Formula, Symmetry, Case, Method, Remark, Result, measured
calcium tin fluoride (CaSnF6), R-3, -, r²SCAN, -, density 3.33 g/cm³; energy above competing phases -90 meV/atom; cohesive energy 4.62 eV/atom, -
CaNiP2O7, P-1, -, HSE06, -, electronic permittivity 2.87; refractive index 1.69; birefringence 0.024; reflectance below the gap 0.066; electronic polarisability 11.4 Å³ per formula unit, -
2H-TaS2, -, "substitutional antimony on the sulfur site, 1 in 16", LDA, "doubtful: the cells may differ in a second way, such as a distortion that only some of them made, so their differences needn't come from the stated change", density of states within about 0.4 eV of the Fermi level 0.631 states/eV per atom, -
Ca3Ir2C, C2/c, -, r²SCAN, -, elastic constant (C46) 1.3 GPa, -
copper titanium selenide (Cu4TiSe4), I-42m, -, LDA, -, calculated smallest direct gap 1.477 eV, "Cu4TiSe4 (cubic, sulvanite-related 2x2x2 superstructure, F-43c): smallest direct gap 1.31 eV (powder, diffuse reflectance)"
rubidium tin oxide (Rb4SnO4), P-1, at 300 K, r²SCAN, -, median free path (heat carriers) 9.2 nm; median speed (heat carriers) 1.6 km/s; median lifetime (heat carriers) 5.4 ps, -
IrPt intermetallic, R-3m, -, r²SCAN, -, lowest optical phonon at the zone centre (negative if imaginary) 60.19 cm⁻¹, -
tetragonal zircon BiVO4, I41/amd, -, GGA-PBEsol, -, formation energy -2.02 eV/atom, -
SnGe2As3, C2/m, -, r²SCAN+rVV10, -, shear modulus 22.0 GPa; Young's modulus 53.9 GPa; Poisson ratio 0.23; density 5.38 g/cm³; hydrostatic bulk modulus 23.3 GPa; universal anisotropy index 4.3, -
Y2ScGaN4, I-4m2, -, HSE06, -, calculated smallest direct gap 1.686 eV; median energy of the optical transitions 6.011 eV, -
Au0.254Al0.746, Fm-3m, random alloy, r²SCAN, -, mean nearest neighbour distances (Au–Au) 3.01 Å; mean nearest neighbour distances (Au–Al) 2.81 Å; mean nearest neighbour distances (Al–Al) 2.85 Å, -
YbPdGa intermetallic, Pnma, -, r²SCAN, -, shear modulus 23.3 GPa; Young's modulus 64.3 GPa; Poisson ratio 0.38; density 9.97 g/cm³; hydrostatic bulk modulus 86.8 GPa; universal anisotropy index 0.93, -